Calculated properties

With r²SCAN+D4, we obtain for Hg3SiTe2F6 (P-3m1) an atomic volume of 19.5 Å³/atom.

Calculations on Na3Mn4O8 (#12) with r²SCAN yield an atomic volume of 11.1 Å³/atom.

Calculations on BaAuO2Br (#40) with r²SCAN+rVV10 yield an atomic volume of 21.6 Å³/atom.

Calculations on K3MgIrH6 (#166) with r²SCAN yield an atomic volume of 21.2 Å³/atom.

Calculations on Cs4Na5Sb3 (#215) with r²SCAN+rVV10 yield an atomic volume of 41.4 Å³/atom.

With r²SCAN+rVV10, we obtain for Ag2ZnSnS4 (Pna21) an atomic volume of 22.6 Å³/atom.

Calculations on OH2SeCl2 (#1) with r²SCAN+D4 yield an atomic volume of 18.0 Å³/atom.

With PET-MAD-S 1.6+D3(BJ) (machine-learned potential), we obtain for defect chalcopyrite zinc thiogallate (#82) an atomic volume of 20.5 Å³/atom.

Calculations on SrZn2Sb2 (P-3m1) with GGA-PBE yield an atomic volume of 27.9 Å³/atom. In the lab, it shows a volume of 27.06 Å³/atom (diffraction).

With r²SCAN+rVV10, we obtain for SrGa2H2 (P-3m1) an atomic volume of 15.4 Å³/atom. In experiments on it, the volume is 15.71 Å³/atom (diffraction).

Calculations on ZrFeAs (#62) with r²SCAN yield an atomic volume of 16.0 Å³/atom.

With r²SCAN, we obtain for Li4Si (#87) an atomic volume of 15.4 Å³/atom.